| crystal | space group | system | functional | result | experimental value |
|---|---|---|---|---|---|
| VO2F | #62 | evaluated at temperature T = 600 K | r2SCAN+rVV10 | lattice contribution to the thermal conductivity 2.5 W/mK; lattice contribution to thermal conductivity in the isotopically pure limit 2.5 W/mK; lattice thermal conductivity at a crystallite size of 100 nm 2.4 W/mK; lattice thermal diffusivity 0.79 mm²/s; isochoric heat capacity per unit volume 3.18 MJ/(m³ K); heat-capacity-weighted anharmonic phonon linewidth as a percentage of frequency 5.8 | - |
| YAgHfS4 (yttrium silver hafnium sulfide) | #74 | evaluated at temperature T = 300 K | DFT-r2SCAN | lattice contribution to the thermal conductivity 1.9 W/mK; lattice contribution to thermal conductivity in the isotopically pure limit 1.9 W/mK; lattice thermal conductivity at a crystallite size of 100 nm 1.3 W/mK; lattice thermal diffusivity 1.2 mm²/s; isochoric heat capacity per unit volume 1.63 MJ/(m³ K); heat-capacity-weighted anharmonic phonon linewidth as a percentage of frequency 2.9 | - |
| Cs-Ga compound CsGa3 | #119 | evaluated at temperature T = 600 K | DFT-r2SCAN | lattice contribution to the thermal conductivity 0.82 W/mK; lattice contribution to thermal conductivity in the isotopically pure limit 0.82 W/mK; lattice thermal conductivity at a crystallite size of 100 nm 0.69 W/mK; lattice thermal diffusivity 0.52 mm²/s; isochoric heat capacity per unit volume 1.58 MJ/(m³ K); heat-capacity-weighted anharmonic phonon linewidth as a percentage of frequency 4.5 | - |
| MgZn2F6 (magnesium zinc fluoride) | #162 | evaluated at temperature T = 300 K | DFT-r2SCAN | a-axis lattice thermal conductivity 6.1 W/mK; b-direction phonon thermal conductivity kph 6.1 W/mK; lattice thermal conductivity along [001] 6.0 W/mK | - |
| CsSmSiS4 | #19 | evaluated at temperature T = 300 K | r2SCAN+rVV10 | lattice contribution to the thermal conductivity 1.0 W/mK; lattice contribution to thermal conductivity in the isotopically pure limit 1.0 W/mK; lattice thermal conductivity at a crystallite size of 100 nm 0.82 W/mK; lattice thermal diffusivity 0.74 mm²/s; isochoric heat capacity per unit volume 1.36 MJ/(m³ K); heat-capacity-weighted anharmonic phonon linewidth as a percentage of frequency 2.0 | - |
| Sr2TeSe | R-3m | at 300 K | r2SCAN+rVV10 | a-axis lattice thermal conductivity 7.7 W/mK; b-direction phonon thermal conductivity kph 7.7 W/mK; lattice thermal conductivity along [001] 8.7 W/mK | - |
| ZnAl2Se2S2 | #5 | evaluated at temperature T = 600 K | DFT-r2SCAN | lattice contribution to the thermal conductivity 5.0 W/mK; lattice contribution to thermal conductivity in the isotopically pure limit 5.1 W/mK; lattice thermal conductivity at a crystallite size of 100 nm 2.9 W/mK; lattice thermal diffusivity 2.8 mm²/s; isochoric heat capacity per unit volume 1.78 MJ/(m³ K); heat-capacity-weighted anharmonic phonon linewidth as a percentage of frequency 2.0 | - |
| GaCrV3Se8 (gallium chromium vanadium selenide) | #160 | evaluated at temperature T = 300 K | DFT-r2SCAN | lattice contribution to the thermal conductivity 5.9 W/mK; lattice contribution to thermal conductivity in the isotopically pure limit 6.0 W/mK; lattice thermal conductivity at a crystallite size of 100 nm 2.9 W/mK; lattice thermal diffusivity 3.2 mm²/s; isochoric heat capacity per unit volume 1.82 MJ/(m³ K); heat-capacity-weighted anharmonic phonon linewidth as a percentage of frequency 1.1 | - |
| Al4(P2S6)3 | #5 | evaluated at temperature T = 300 K | r2SCAN+rVV10 | a-axis lattice thermal conductivity 7.9 W/mK; b-direction phonon thermal conductivity kph 7.9 W/mK; lattice thermal conductivity along [001] 2.5 W/mK | - |
| BaAlSiH | #156 | evaluated at temperature T = 600 K | DFT-r2SCAN | a-axis lattice thermal conductivity 5.9 W/mK; b-direction phonon thermal conductivity kph 5.9 W/mK; lattice thermal conductivity along [001] 4.0 W/mK | - |
| Tl3Sc3PaS8 (thallium scandium protactinium sulfide) | #166 | evaluated at temperature T = 300 K | r2SCAN+rVV10 | a-axis lattice thermal conductivity 1.6 W/mK; b-direction phonon thermal conductivity kph 1.6 W/mK; lattice thermal conductivity along [001] 0.64 W/mK | - |
| SnGeO3 | #148 | evaluated at temperature T = 300 K | r2SCAN+rVV10 | lattice contribution to the thermal conductivity 21 W/mK; lattice contribution to thermal conductivity in the isotopically pure limit 21 W/mK; lattice thermal conductivity at a crystallite size of 100 nm 7.9 W/mK; lattice thermal diffusivity 9.8 mm²/s; isochoric heat capacity per unit volume 2.12 MJ/(m³ K); heat-capacity-weighted anharmonic phonon linewidth as a percentage of frequency 1.1 | - |
| Er6CoBr10 (erbium cobalt bromide) | #2 | evaluated at temperature T = 300 K | r2SCAN+rVV10 | lattice contribution to the thermal conductivity 0.89 W/mK; lattice contribution to thermal conductivity in the isotopically pure limit 0.89 W/mK; lattice thermal conductivity at a crystallite size of 100 nm 0.67 W/mK; lattice thermal diffusivity 0.64 mm²/s; isochoric heat capacity per unit volume 1.38 MJ/(m³ K); heat-capacity-weighted anharmonic phonon linewidth as a percentage of frequency 2.2 | - |
| Cu2In2Te3S | #5 | evaluated at temperature T = 300 K | r2SCAN+rVV10 | lattice contribution to the thermal conductivity 5.6 W/mK; lattice contribution to thermal conductivity in the isotopically pure limit 5.7 W/mK; lattice thermal conductivity at a crystallite size of 100 nm 2.8 W/mK; lattice thermal diffusivity 3.9 mm²/s; isochoric heat capacity per unit volume 1.45 MJ/(m³ K); heat-capacity-weighted anharmonic phonon linewidth as a percentage of frequency 1.7 | - |
| GdRuO4 (gadolinium ruthenium oxide) | #2 | evaluated at temperature T = 300 K | DFT-r2SCAN | a-axis lattice thermal conductivity 4.2 W/mK; b-direction phonon thermal conductivity kph 4.7 W/mK; lattice thermal conductivity along [001] 2.2 W/mK | - |
| AlNbO4 (aluminum niobium oxide) | #13 | evaluated at temperature T = 300 K | DFT-r2SCAN | lattice contribution to the thermal conductivity 10 W/mK; lattice contribution to thermal conductivity in the isotopically pure limit 10 W/mK; lattice thermal conductivity at a crystallite size of 100 nm 6.9 W/mK; lattice thermal diffusivity 3.5 mm²/s; isochoric heat capacity per unit volume 2.90 MJ/(m³ K); heat-capacity-weighted anharmonic phonon linewidth as a percentage of frequency 1.6 | AlNbO4 (C2/m): thermal conductivity = 2 W/(m K) (polycrystal, 90.6% dense, 298 K, laser flash with DSC heat capacity) |